Computed values

[r2SCAN meta-GGA] Ca₃Co₇B₂ in No. 166: volume per atom = 13.6 Å3/atom
[r2SCAN meta-GGA] Zn₃GeTe₂F₆ in No. 5: centre of the most intense infrared absorption band = 565 1/cm, integrated molar absorption coefficient of the strongest IR band = 649 km/mol, total integrated IR intensity = 3364 km/mol, highest infrared-active longitudinal optical mode frequency = 663 1/cm
[GGA-PBEsol] YLuBi2O8 in C2, 1 + 1 superlattice: bulk modulus K = 140 GPa
[r2SCAN+rVV10] Li₂BaBr₄ in No. 122: effective mass of electrons = 0.39 m_0
[MGGAC] TaMoCo₄Al₂ in No. 123: theoretical VBM–CBM gap = 0.00 eV
[r2SCAN+rVV10] Y₂Se₂S(010) surface in No. 71, outermost layer Y₂Se₂S, subsurface Y₂Se₂S: specific surface energy = 0.60 J/m2
[r2SCAN+rVV10] C₁₂H₁₉BiN₂O₄S in No. 7: occupation n_6p per Bi atom = 1.8, band center ε_6p − E_VBM of occupied Bi states = -2.24 eV, occupation n_2p per C atom = 2.9, band center ε_2p − E_VBM of occupied C states = -4.40 eV, occupation n_2p per O atom = 4.9, band center ε_2p − E_VBM of occupied O states = -2.80 eV
[HSE06 hybrid DFT] RuNiAgAl₂ in No. 107: DOS near E_F (about ±0.2 eV) = 0.244 states/eV per atom
[GGA-PBEsol] alpha-elemental bismuth, uniaxially strained by +1.5% along [11̄00]: volume per atom = 34.6 Å3/atom [experimental value: unstrained Bi (R-3m): volume 35.38 Å³/atom (diffraction)]
[r2SCAN meta-GGA] Zn₇P₁₀ in No. 43: formation energy from the elements = -0.24 eV/atom
[r2SCAN+rVV10] film of trigonal Ni₂In₃(0001) on cubic ZnS(110) (remark: this method failed a lab check: work of separation): work of separation W_sep = 0.774 J/m2
[HSE06 hybrid DFT] CuNi₂(PO₄)₂ in No. 14: theoretical VBM–CBM gap = 3.92 eV
[HSE06 with spin–orbit coupling] HgCd₇Te₈ in No. 216, holes: highest power factor normalised by the relaxation time at room temperature = 5.5 ×10¹⁰ W/(m K² s), highest power factor normalised by the relaxation time at 600 K = 16 ×10¹⁰ W/(m K² s), highest power factor normalised by the relaxation time at 900 K = 28 ×10¹⁰ W/(m K² s)
[r2SCAN meta-GGA] MgZnS2 in Pmn21: effective hole mass parallel to a = 1.0 m_0, hole effective mass along [001] = 1.1 m_0, b-axis hole mass m_h,b = 2.4 m_0
[GGA-PBEsol] Co2C in Pnnm, -0.75% biaxial strain in the (001) plane: lowest optical phonon frequency at Γ (imaginary shown as negative) = 152.5 1/cm
[r2SCAN+rVV10] C₁₂H₉Cl₅FeN₃P₃ in No. 11: average Bader charge of Fe = 0.84 e, average Bader charge of C = -0.19 e, average Bader charge of P = 3.36 e, average Bader charge of N = -2.13 e, average Bader charge of Cl = -0.62 e
[r2SCAN+rVV10] Im-3m Ra(110) on I-42d CuAlTe2(110) (remark: this method failed a lab check: work of separation): work of separation W_sep = 1.10 J/m2
[PET-OMAD-S (machine-learned potential)] Ba₄Zr₃TiO₁₂ in No. 123, pressurized to 2 GPa: volume per atom = 14.0 Å3/atom
[r2SCAN meta-GGA] AgAu₂Sn₄ in No. 12: V_zz(Ag) = -4.74 ×10²¹ V/m², η of the EFG at Ag = 0.16
[GGA-PBEsol] Cs₄H₄TeS₃ in No. 8: lowest optical phonon frequency at Γ (imaginary shown as negative) = 21.19 1/cm, average high-frequency dielectric constant = 4.366, mean long-wavelength refractive index = 2.090
[HSE06 with spin–orbit coupling] Lu₂Ta₂O₇ in No. 227, holes: thermoelectric power at 600 K and a carrier density of 1e+18 cm⁻³ = 27 μV K⁻¹, thermoelectric power at 600 K and a carrier density of 1e+19 cm⁻³ = 30 μV K⁻¹, thermoelectric power at 600 K and a carrier density of 1e+20 cm⁻³ = 56 μV K⁻¹, thermoelectric power at 600 K and a carrier density of 1e+21 cm⁻³ = 30 μV K⁻¹
[HSE06 hybrid DFT] N-niobia: theoretical smallest direct gap = 3.606 eV [experimental value: Nb2O5 (orthorhombic, Pbam): band gap 3.5 eV]
[r2SCAN+D3(BJ)-ATM] LuInGa2N4 in I-4 (remark: without LO-TO splitting): maximum zone-center phonon frequency (no LO-TO splitting) = 645 1/cm
[r2SCAN meta-GGA] Hf₆AuSn in No. 200: V_zz(Hf) = 16.6 ×10²¹ V/m², η of the EFG at Hf = 0.88, magnitude of e²qQ/h at the Hf site = 1351 MHz, Hf NQR frequency ν_NQR (highest line) = 265 MHz, V_zz(Au) = 0.00 ×10²¹ V/m², V_zz(Sn) = 0.00 ×10²¹ V/m²
[PBEsol+DMFT at 600 K with a fixed double counting, paramagnetic] Fe₁₀GaB₃ in No. 225: band gap of the paramagnetic state from DMFT = 0.0 eV, ratio of the DMFT effective mass to the band mass = 2.92, Sommerfeld coefficient γ per formula unit from DMFT = 305.6 mJ/(mol K²), maximum instantaneous local moment along a single axis (DMFT) = 2.19 Bohr magnetons, largest dynamically screened local magnetic moment along a single axis in the paramagnetic phase (DMFT) = 1.38 Bohr magnetons
[GGA-PBEsol] Ta₂Ru₂VN₅ in No. 187: lowest optical phonon frequency at Γ (imaginary shown as negative) = -151.9 1/cm
[r2SCAN meta-GGA] zirconium-copper glass (76 at.% Zr and 24 at.% Cu) (remark: a learned potential made the glass): mass per unit volume = 6.87 g/cc
[r2SCAN meta-GGA] Ba12SrCa6 in R-3: nearest-neighbour Sr–Ca distance = 3.96 Å, nearest-neighbour Ba–Ca distance = 4.18 Å
[vdW-DF] Au5AgSb in P4/mmm, -3% biaxial strain in the (100) plane: DOS near E_F (about ±0.2 eV) = 0.373 states/eV per atom, ΔE vs. the undeformed cell = 8.127 meV per atom, mean in-plane stress σ_∥ (positive = tensile) = -2.186 GPa
[r2SCAN with spin–orbit coupling] NiAs-type magnesium selenide in No. 194, n-type carriers: thermoelectric power at 600 K and a carrier density of 1e+18 cm⁻³ = -536 μV K⁻¹, thermoelectric power at 600 K and a carrier density of 1e+19 cm⁻³ = -341 μV K⁻¹, thermoelectric power at 600 K and a carrier density of 1e+20 cm⁻³ = -172 μV K⁻¹, thermoelectric power at 600 K and a carrier density of 1e+21 cm⁻³ = -85 μV K⁻¹
[PBEsol-1/2] chrysoberyl (beryllium aluminum oxide), at the r²SCAN equilibrium geometry: theoretical minimum direct band gap = 8.90 eV [experimental value: band gap 9.0 eV (approximate value)]
[r2SCAN meta-GGA] LaFe₂C₂ in No. 139, +1.5% equibiaxial strain in (001): lowest optical phonon frequency at Γ (imaginary shown as negative) = 94.26 1/cm